Ti2Ag [I4/mmm], As_Ti, site fraction 1/18
functional: r2SCAN+SOC
mean density of states in a window of roughly ±0.4 eV centred on E_F: 0.784 states/eV per atom

GdPS [Pnma]
functional: DFT (r2SCAN)
largest magnetic moment from the spin density integrated over an atomic sphere: 6.99 Bohr magnetons
E(best non-AM order) − E(best AM order): -3.1 meV per magnetic atom

Ag2ScInSe4 [I-4]
functional: r2SCAN+rVV10
Bader volume averaged over Ag sites: 23.8 Å^3
Bader volume averaged over Sc sites: 12.7 Å^3
Bader volume averaged over In sites: 20.8 Å^3
Bader volume averaged over Se sites: 34.5 Å^3

ZrBr2Cl6 [C2/c]
functional: r2SCAN+rVV10 shifted to the HSE06 gap
direct absorption onset at α = 1 μm⁻¹: 3.77 eV
calculated onset energy in excess of the band gap E_g: 0.35 eV
direct absorption onset at α = 10 μm⁻¹: 3.91 eV
α_direct at λ = 589 nm: 0.00 per μm
ideal solar cell efficiency η (thickness L = 0.5 μm, direct absorption): 0.7 %

KTlZn2P2 [P-3m1]
functional: DFT (r2SCAN)
electron effective mass m*: 0.36 m_0

BaCu2SiS4 [I222]
functional: DFT (r2SCAN)
Bader volume averaged over Ba sites: 26.9 Å^3
Bader volume averaged over Cu sites: 16.3 Å^3
Bader volume averaged over Si sites: 5.8 Å^3
Bader volume averaged over S sites: 28.3 Å^3

Cs2MnI2Cl2 [C2/m]
functional: hybrid DFT (HSE06)
calculated energy gap: 4.5 eV

La2O(CN2)2 [C2/c]
functional: DFT (r2SCAN)
volume per atom: 14 Å³ per atom
measured: volume 13.86 Å³/atom (diffraction)

a-Al0.9Si0.1O1.13N0.28 in contact with GaN
functional: r2SCAN with hybrid band edges
remark: a learned potential made the glass
hole tunneling barrier: 0.621 eV

Ca7Mg3 [C2/m]
functional: DFT (r2SCAN)
closest Ca–Mg contact distance: 3.40 Å

Ga2Te5 [I4/m]
functional: DFT (LDA)
volume per atom: 29 Å³ per atom

non-crystalline (Hf0.71Si0.29)O2
functional: DFT (r2SCAN)
remark: a learned potential made the glass
low-frequency dielectric constant: 13.412

I41/amd YSi2(001) on P31c Ge3N4(10-10)
functional: r2SCAN+rVV10
shortest distance across the interface: 1.69 Å
interface dipole: 0.55 eV

Sr2Pt3Al5 [Ibam]
functional: DFT (r2SCAN)
L* value: 79
CIE a*: 4
yellowness (b*): 8
C*_ab: 9

RaGd2PdO5 [P4/mbm]
functional: DFT (r2SCAN)
calculated energy gap: 2.4 eV

RhTe on Ge(110)
functional: DFT (r2SCAN)
interface energy per unit area: 0.13 J m⁻²